Computed values

Within GGA-PBEsol, LiBPbO4 (I-4) is found to have a B0 of 77 GPa.
Within r²SCAN, CaMo2O7 (P-1) is found to have an enthalpy of formation of -2.4 eV/atom.
Within HSE06@PBE, HfSSe (P2/m) (uniaxially strained by -1% along [001]) is found to have a calculated E_gap of 1.1 eV.
Within GGA-PBE, CsCl-type cobalt aluminide (at a pressure of 12 GPa) is found to have a V/N of 11 Å3/atom.
Bi2SnTe4 (R-3m) was studied in GGA-PBE, where its crystallographic density Dx equals 7.06 g/cm3, its energy relative to competing phases equals -4 meV per atom and its cohesive energy (E_coh) equals 2.81 eV/atom. Experiment gives it a density of 7.49 g/cm³ (trigonal, calculated from lattice parameters).
Within r²SCAN+U, Gd2CuCoO6 (R-3) is found to have a maximum local magnetic moment of 6.86 μB.
Within HSE, SrZnO2 (Pnma) is found to have a calculated lowest direct bandgap of 3.85 eV. When SrZnO2 (Pnma) is measured, the band gap is 3.95 eV (nanostructure, optical absorption edge).
Within r²SCAN, Rb2LiVO4 (Cmc2_1) is found to have a calculated E_gap of 4.4 eV. Experimentally, it has an optical gap of 3.8 eV (at an unstated temperature, by diffuse reflectance, on a polycrystalline sample).
CdNiO2 (R-3m) (biaxially strained by +2.4% in the (0001) plane, cell otherwise fixed) was studied in PBE+U, where its net magnetic moment μ equals 0.0 μB/atom.
Within GGA-PBEsol, HfZr2O6 (P-3m1) is found to have a V/N of 11 Å3/atom.
Within r²SCAN, Cu3PSe3S (Pmn2_1) is found to have a V/N of 20 Å3/atom.
Within r²SCAN+U, NaCo2AuO4 (P-3m1) is found to have a crystallographic density Dx of 8.22 g/cm3 and an energy relative to competing phases of 1 meV per atom.
orthorhombic bismuth chromite (transition: Néel) was studied in r²SCAN fit to orders, Monte Carlo, where its T_N from exchange constants fitted to spin-configuration energies equals 110 K. In the lab, BiCrO3 (monoclinic, C2/c) shows a Néel temperature of 109 K (with weak ferromagnetism).
ThRhAu (P4/nmm) was studied in GGA-PBEsol, where its bulk resistivity at room temperature equals 19 μΩ·cm.
Ni(NH3)2Br2 (C2/m) was studied in r²SCAN+rVV10, where its crystallographic density Dx equals 3.29 g/cm3, its energy relative to competing phases equals -21 meV per atom and its cohesive energy (E_coh) equals 3.42 eV/atom.
TiCuAl2 (P3m1) was studied in PET-MAD-S 1.6 (machine-learned potential), where its B0 equals 95 GPa.